DFT results

CdAlSbS (Pmn21), temperature: 300, bands: hse06, carriers: holes, doping: 19; derived from AMSET without the carriers' screening of phonons (r2SCAN's bands fitted to HSE06's, with spin-orbit coupling), and from the phonons' Boltzmann equation (r2SCAN+rVV10); peak p-type ZT at 300 K with the calculated lattice thermal conductivity: 0.0356
rhombohedral TlScB2O6 (R-3, #148); r2SCAN shifted to the HSE06 gap; static index of refraction (electronic only): 1.94; ε∞: 3.75; refractive index at a wavelength of 589 nm: 1.98; long-wavelength birefringence: 0.099; Δn at 589 nm: 0.110; Abbe's number: 30
trigonal Mg4Ca3Sr2 (P-3m1, #164); r2SCAN meta-GGA; optical dielectric constant (real part, 633 nm): -7.2; ε2 at 633 nm: 7.1
orthorhombic Ru2VNb3 (Cmmm, #65); r2SCAN meta-GGA; optical dielectric constant (real part, 633 nm): 1.4; ε2 at 633 nm: 39
orthorhombic InCuBaSe3 (Cmcm, #63); r2SCAN+rVV10; Ba phonon band center: 81 cm-1; Cu phonon band center: 110 cm-1; In phonon band center: 102 cm-1; Se phonon band center: 127 cm-1
MnSeO4 (Pnma), N substituting for O (2-fold site), 6.25% N; r2SCANh (remark: not the ground state); theoretical largest energy gap near the Fermi level: 1.438 eV; theoretical HOMO-LUMO gap: 1.438 eV; net magnetic moment of the simulation cell (spin only): 19 Bohr magnetons; maximum local spin moment: 4.601 Bohr magnetons
orthorhombic La3Ge3Si2 (Cmcm, #63); r2SCAN meta-GGA; ΔHf: -0.73 eV atom⁻¹
monoclinic ordered Cd0.5Zn0.5S (Cm, #8); r2SCAN meta-GGA; electron Fröhlich coupling constant: 0.557; polaron binding energy E_pol (electron): 22 meV; polaron effective mass m*p (electron): 0.19 m_e; Fröhlich coupling constant α for holes: 1.11; polaron binding energy for holes: 43 meV; average longitudinal optical (LO) phonon energy: 38 meV
triclinic NbCuO3F(1 1 0) slab (P-1, #2); HSE06, as a correction to r2SCAN+rVV10 (remark: about 1.1 eV less on a face of like energy); E_vac − E_VBM (HSE06): 9.13 eV; HSE06 electron affinity of the most stable surface: 5.46 eV
rhombohedral Rb2PaB2O6 (R-3m, #166); r2SCAN meta-GGA; theoretical electronic band gap: 1.29 eV
tetragonal InAu3Pd4 (I4/mmm, #139); r2SCAN meta-GGA; cell volume per atom: 16.4 Å³/atom
tetragonal WInBa2O6 (I4/mmm, #139); HSE06 hybrid DFT; theoretical direct gap Eg^dir: 1.52 eV
GdH2Cl (R-3m); r2SCAN+rVV10 shifted to the HSE06 gap; static index of refraction (electronic only): 2.16; ε∞: 4.67; refractive index at a wavelength of 589 nm: 2.27; long-wavelength birefringence: 0.166; Δn at 589 nm: 0.220; photon energy hν at the 1 per micron onset of direct absorption: 2.91 eV
YbMgTl2 (Fm-3m); r2SCAN meta-GGA; bare intraband plasma frequency ħω_p: 4.46 eV; energy of the lowest-lying plasmon: 10.95 eV; localized surface plasmon resonance quality factor −ε1/ε2 at 633 nm: 1.8; solar absorptance of an opaque sample: 22 %; luminous transmittance of a 10 nm thick film: 35 %; mean interband ε″ (800–2500 nm): 76
K2MnU3O11 (R-3c); r2SCAN+U and HSE06; highest polar longitudinal optical phonon frequency: 814 cm-1
tetragonal RuCrTaTi (P4mm, #99); r2SCAN meta-GGA; Bader volume averaged over Ti sites: 10.0 Å3; Bader volume averaged over Ta sites: 14.9 Å3; Bader volume averaged over Cr sites: 14.7 Å3; Bader volume averaged over Ru sites: 19.4 Å3
hexagonal InNb4C2P (P-6m2, #187); r2SCAN meta-GGA; EFG tensor eigenvalue Vzz for P: -1.34 ×10²¹ V/m²; EFG asymmetry (P): 0.00
tetragonal ZnPtGe (P4/nmm, #129); r2SCAN meta-GGA; resistivity–mean free path product along the worst axis: 21.9 ×10⁻¹⁶ Ω m²
K2NaVI6 (R-3); r2SCAN+U+rVV10; Nv at 300 K: 2.3e+19 cm⁻³; spacing between the uppermost valence band and the next one of like spin: 0.09 eV; splitting between the highest spin-up and highest spin-down valence states: 0.04 eV
Sr3Mg2In3 (Cmcm); r2SCAN meta-GGA; Bader volume averaged over Sr sites: 23.5 Å3; Bader volume averaged over Mg sites: 13.2 Å3; Bader volume averaged over In sites: 53.5 Å3
rhombohedral NiHg2PoO6 (R-3, #148); HSE06 hybrid DFT; theoretical direct gap Eg^dir: 0.40 eV
monoclinic RhPt2Te6 (C2/m, #12); r2SCAN+rVV10; plasma frequency ωp: 2.41 eV; root-mean-square Fermi velocity: 4.00 ×10⁵ m/s; ρ·λ: 38.8 ×10⁻¹⁶ Ω m²; minimum plasma frequency: 2.02 eV; plasma frequency along the direction where it is highest: 2.85 eV; resistivity–mean free path product along the best axis: 30.7 ×10⁻¹⁶ Ω m²
triclinic Ti3Zr12PdPb16O48 (P1, #1); r2SCAN meta-GGA; cell volume per atom: 14.1 Å³/atom
triclinic C24H12B2N4S4 (P-1, #2), at 0.5 GPa; HSE06+D3(BJ); cell volume per atom: 11.7 Å³/atom [experimental value: C24H12B2N4S4 (P-1) at ambient pressure: volume = 12.53 Å³/atom (173 K, diffraction)]
Li2ZnSe2 (Pmm2); HSE06 hybrid DFT; theoretical electronic band gap: 2.73 eV
Ti6ZnSb (Pm-3); r2SCAN meta-GGA; Bader volume averaged over Ti sites: 14.3 Å3; Bader volume averaged over Zn sites: 22.1 Å3; Bader volume averaged over Sb sites: 28.1 Å3
orthorhombic NdLiGe2 (Pnma, #62); r2SCAN meta-GGA (remark: 4f levels left out); theoretical electronic band gap: 0.00 eV
trigonal IrCoAgF6 (P-31c, #163); r2SCAN+U; volume dependence of the magnetic moment, ∂ln m/∂ln V: 0.01; bulk modulus (K): 46.5 GPa
CaMg2N2(10-11) on top of rhombohedral Al2O3(01-12), coincidence cell 2; r2SCAN+rVV10; separation work: 1.60 J/m^2; shortest nearest-neighbor distance across the interface: 1.91 angstrom; interface dipole potential step ΔV: -1.51 eV
zinc-blende ZnSe, As_Se defect; HSE06 hybrid DFT (remark: further charges may be stable); E_ZPL (electron capture, initial charge 0): 1.77 eV; Franck–Condon shift for electron capture at charge 0: 0.38 eV; average phonon energy for electron capture in charge state 0: 25 meV; Huang–Rhys factor (lower bound) for electron capture in the 0 charge state: 15.2; classical activation energy for non-radiative electron capture by a centre of charge 0: 1.28 eV; free-to-bound emission peak (radiative electron capture, initial q = 0): 1.39 eV
hexagonal Sc2La3Ge3 (P6_3/mcm, #193); r2SCAN meta-GGA; ΔHf: -0.78 eV atom⁻¹
tetragonal NiLaAsO (P4/nmm, #129); r2SCAN meta-GGA; wavelength of the reflectance dip: 490 nm; reflectivity at the dip: 28 %